Crystal & Symmetry & System & lab value & Functional & Remark & Result \\
\hline
ordered Hf0.5Zr0.5B & P4/mmm, #123 & - & - & optB88-vdW & - & density of states within about 0.2 eV of the Fermi level 0.578 states/eV per atom; mean Fermi velocity 6.406 10⁵ m/s \\
cubic Laves phase Pd2Ca & - & - & - & LDA & - & density of states within about 0.2 eV of the Fermi level 0.580 states/eV per atom \\
ZnAg2Ge & F-43m, #216 & - & - & LDA (VWN) & - & density of states within about 0.2 eV of the Fermi level 0.388 states/eV per atom; mean Fermi velocity 8.429 10⁵ m/s \\
antifluorite magnesium stannide & Fm-3m, #225 & +3% biaxial strain in (001), no Poisson relaxation & - & WC+SOC & - & density of states within about 0.2 eV of the Fermi level 0.105 states/eV per atom \\
InCuPt2 & P4/mmm, #123 & - & - & GGA-PBEsol & - & density of states within about 0.2 eV of the Fermi level 0.268 states/eV per atom; mean Fermi velocity 6.200 10⁵ m/s; shear modulus (Hill average) 71.54 GPa; Young's modulus (Hill average) 191.6 GPa; elastic constant C11 268.4 GPa; elastic constant C12 161.0 GPa \\
rock-salt HfC & Fm-3m & - & shear modulus 179 GPa (ceramic, 298 K, self-bonded sintered compact), Young's modulus 424 GPa (rock salt), C11 500 GPa, C12 114 GPa (B1 NaCl, 298 K), C44 180 GPa (B1 NaCl, 298 K) & GGA-PBEsol & - & density of states within about 0.2 eV of the Fermi level 0.144 states/eV per atom; shear modulus (Hill average) 194.9 GPa; Young's modulus (Hill average) 466.1 GPa; elastic constant C11 556.3 GPa; elastic constant C12 105.0 GPa; elastic constant C44 176.7 GPa \\
TaMoW2 & F-43m & - & - & rev-vdW-DF2 & - & density of states within about 0.2 eV of the Fermi level 0.430 states/eV per atom; mean Fermi velocity 7.530 10⁵ m/s; shear modulus (Hill average) 124.1 GPa; Young's modulus (Hill average) 323.5 GPa; elastic constant C11 473.8 GPa; elastic constant C12 175.0 GPa \\
BaSrMgReO6 & F-43m & - & - & LAK & - & density of states within about 0.2 eV of the Fermi level 0.361 states/eV per atom; spin polarisation near the Fermi level 100 %; largest spin moment on one atom 0.954 μB \\
nickeline (NiAs) & P63/mmc & - & - & GGA-PBE & - & density of states within about 0.2 eV of the Fermi level 0.605 states/eV per atom \\
nickel monosilicide (NiSi) & - & film, in (001) orientation,, thickness of about 11 Å, with substitution of the outermost Ni by Co & - & optB88-vdW & - & density of states within about 0.2 eV of the Fermi level 0.377 states/eV per atom \\
Hg2S & Pn-3m, #224 & - & - & PW91 & doubtful & density of states within about 0.2 eV of the Fermi level 0.696 states/eV per atom \\
CaCu5-type Cu5Y & - & - & - & r²SCAN & - & density of states within about 0.2 eV of the Fermi level 0.483 states/eV per atom \\
CaC2-type lanthanum dicarbide & - & biaxial ε_∥ = +1.2%, (001) plane & - & WC & - & density of states within about 0.2 eV of the Fermi level 0.336 states/eV per atom; mean Fermi velocity 7.419 10⁵ m/s; energy relative to the unstrained cell 3.446 meV/atom; mean in-plane stress, positive in tension 2.651 GPa \\
IrO2 & P42/mnm & -2.25% biaxial strain in the (100) plane & - & LDA & - & density of states within about 0.2 eV of the Fermi level 0.473 states/eV per atom \\
TaW2 & P-3m1, #164 & - & - & GGA-PBE & - & density of states within about 0.2 eV of the Fermi level 0.442 states/eV per atom; Drude plasma energy (mean over directions) 7.129 eV; Drude plasma energy (in the basal plane) 7.104 eV; Drude plasma energy (along c) 7.179 eV; resistivity times mean free path, ρλ (mean over directions) 8.904 10⁻¹⁶ Ω m²; resistivity times mean free path, ρλ (in the basal plane) 8.995 10⁻¹⁶ Ω m² \\
GeP3 & R-3m & on the lattice of SnP3 & - & WC & - & density of states within about 0.2 eV of the Fermi level 0.251 states/eV per atom \\
InAuSb & P4/nmm, #129 & - & - & LDA & doubtful & density of states within about 0.2 eV of the Fermi level 0.358 states/eV per atom \\
Heusler LuNi2Sn & Fm-3m & - & - & vdW-DF-cx & - & density of states within about 0.2 eV of the Fermi level 0.654 states/eV per atom; mean Fermi velocity 3.903 10⁵ m/s \\
TaTiC2 & P4/mmm, #123 & fixed ZrTaC2 cell & - & r²SCAN & - & density of states within about 0.2 eV of the Fermi level 0.322 states/eV per atom; mean Fermi velocity 6.567 10⁵ m/s \\
HfTaZr2N4 & P-6m2, #187 & - & - & GGA-PBE & - & density of states within about 0.2 eV of the Fermi level 0.362 states/eV per atom \\
NbTaC & P3m1, #156 & - & - & r²SCAN & - & density of states within about 0.2 eV of the Fermi level 0.246 states/eV per atom; shear modulus (Hill average) 134.0 GPa; Young's modulus (Hill average) 341.5 GPa; elastic constant C11 460.9 GPa; elastic constant C12 161.2 GPa; elastic constant C13 133.8 GPa \\
GaYPSb & Pmm2, #25 & - & - & LDA & - & density of states within about 0.2 eV of the Fermi level 0.344 states/eV per atom; mean Fermi velocity 3.922 10⁵ m/s \\
Ca2N & R-3m & at 2 GPa & - & WC & - & density of states within about 0.2 eV of the Fermi level 0.309 states/eV per atom; mean Fermi velocity 4.429 10⁵ m/s \\
hexagonal diplatinum silicide & - & - & - & SCAN & - & density of states within about 0.2 eV of the Fermi level 0.199 states/eV per atom \\